DFT results

Formula	Symmetry	System	experimental value	Theory	Volume per atom [Å³ per atom]
Zr₄CN₃	Pm, No. 6	-	-	r²SCAN	13.9
ordered CdGeAs₀.₅P₁.₅	C2, No. 5	-	-	PBEsol	22.8
C₁₆H₁₆N₄O₄	P1̄, No. 2	-	volume = 9.05 Å³/atom (293 K, diffraction)	r²SCAN+rVV10	8.4
Zn₂Ge₃O₈	C2/m, No. 12	-	Zn2Ge3O8 (P4332): volume = 10.65 Å³/atom (diffraction)	r²SCAN	10.4
MnDyGe	Pnma, No. 62	-	volume = 19.43 Å³/atom (diffraction)	r²SCAN	19.7
Nb₂CoCaBa₂F₁₄	C2/c, No. 15	-	-	r²SCAN+U	14.5
Pb₃Mg₃TeO₁₄P₂	P321, No. 150	-	volume = 13.88 Å³/atom (296 K, diffraction)	r²SCANh	13.9
HgB₂C₈N₈	P3̄m1, No. 164	-	-	r²SCAN+D3(BJ)	16.4
RuNb₂	P3̄m1, No. 164	-	-	r²SCAN	16.4
BiCa₄Se₂Cl	I4/mmm, No. 139	-	-	r²SCAN	28.2
ZnAg₄Sr	P6̄m2, No. 187	+3% biaxial strain parallel to (0001)	-	HISS	22.6
AuPd₅P₂	Immm, No. 71	-	-	r²SCAN	15.6